Crystal & Symmetry & Case & Theory & Remark & Result & measured \\
\hline
PrErH2Cl4 & P-6m2 & Cl vacancy, site 2h at 1/3 2/3 0.37 & r2SCAN+rVV10 with HSE06 band edges & further charges may be stable; 4f levels left out & E(0/+1) - E$_{VBM}$ 3.32 eV; E$_{CBM}$ - E(0/+1) 1.68 eV; E(−1/0) - E$_{VBM}$ 4.66 eV; E$_{CBM}$ - E(−1/0) 0.34 eV & - \\
AuCuAl$_{2}$O$_{4}$ & P-6m2, hexagonal & under 4 GPa & LDA & - & theoretical energy band gap 1.10 eV & - \\
orthorhombic Ti$_{3}$Sn & - & - & HSE06 & - & V/N 17.6 Å³/atom & - \\
Al$_{4}$NP$_{2}$As & Cm, monoclinic & - & GFN1-xTB (tight binding) & without LO-TO splitting & maximum zone-center phonon frequency (no LO-TO splitting) 472 1/cm & - \\
C$_{6}$H$_{21}$BN$_{3}$P & Cc, monoclinic & - & PET-OMAD-S+D3(BJ) (machine-learned potential) & - & V/N 7.9 Å³/atom & volume 8.66 Å³/atom (158 K, diffraction) \\
Sc$_{3}$Co$_{6}$CdIn$_{2}$ & C2/m, monoclinic & - & HSE06 & - & density of electronic states g(E) within roughly 0.4 eV on either side of the Fermi level 0.303 states/eV per atom; highest Gamma-point phonon wavenumber of the calculated cell 265.0 1/cm & - \\
NbRu$_{5}$Al$_{4}$ & P4/mmm, tetragonal & - & PET-OMat-S (machine-learned potential) & - & V/N 14.1 Å³/atom & - \\
Pt$_{5}$AuZn$_{4}$ & P4/mmm, tetragonal & - & r2SCAN & - & avg. Im ε$_{inter}$ for λ from 800 to 2500 nm 21 & - \\
P6/mmm VB$_{2}$ (10-11)/Cmcm CrB (111) stack & - & - & r2SCAN+rVV10 & - & interface separation energy 3.71 J/m2; shortest film–substrate distance 1.76 Å; Φ(VB$_{2}$) − Φ(CrB) -0.41 eV & - \\
C$_{15}$H$_{20}$O$_{2}$ & Cc, monoclinic & - & r2SCAN with spin–orbit coupling & - & magnitude of the valence-band spin splitting 0.00 meV; conduction-band spin splitting 0.00 meV & - \\
Y3AgCuAuTe6 & Cm & - & HSE06 & - & total magnetic moment per atom 0.00 Bohr magnetons per atom & - \\
MnZrF6 & R-3 & - & PBEsol & without LO-TO splitting & maximum zone-center phonon frequency (no LO-TO splitting) 630 1/cm & - \\
trigonal Se & P3$_{1}$21, trigonal & -3% isotropic strain within the (10-10) plane & rev-vdW-DF2 & - & minimum optical phonon frequency ω$_{min}$ at the Γ point (imaginary modes negative) 126.9 1/cm; average κ$_{L}$ at room temperature 2.598 W/mK; lattice contribution to the thermal conductivity normal to the c axis at room temperature 1.783 W/mK; κ$_{ph}$ ∥ c at room temperature 4.227 W/mK; average κ$_{L}$ at room temperature (isotopically pure) 2.643 W/mK & unstrained Se (P3121): thermal conductivity 2 W/(m K) (298 K), thermal conductivity 4.52 W/(m K) (along c, 300 K, compiled reference value); unstrained Se (gray, P3121): thermal conductivity 1.31 W/(m K) (in the basal plane, 300 K) \\
Ca$_{3}$Cr$_{2}$Si$_{3}$O$_{12}$ garnet & - & - & r2SCAN+U & - & electron effective mass m$_{n}$* (density of states) 29 m_e; effective conduction band density of states (300 K) 3.9e+21 per cm³; energy separation to the next conduction band of the same spin 0.00 eV; valence-band hole effective mass 8.2 m_e; valence band DOS mass 10 m_e; effective valence band density of states (300 K) 8e+20 per cm³ & - \\
Ag2CuGaSe4 & I-4 & - & r2SCAN & - & formation energy -0.29 eV per atom & - \\
VRhPtZn & P4mm, tetragonal & - & r2SCAN & - & hyperbolic bandwidth 0.00 eV; avg. Im ε$_{inter}$ for λ from 800 to 2500 nm 49 & - \\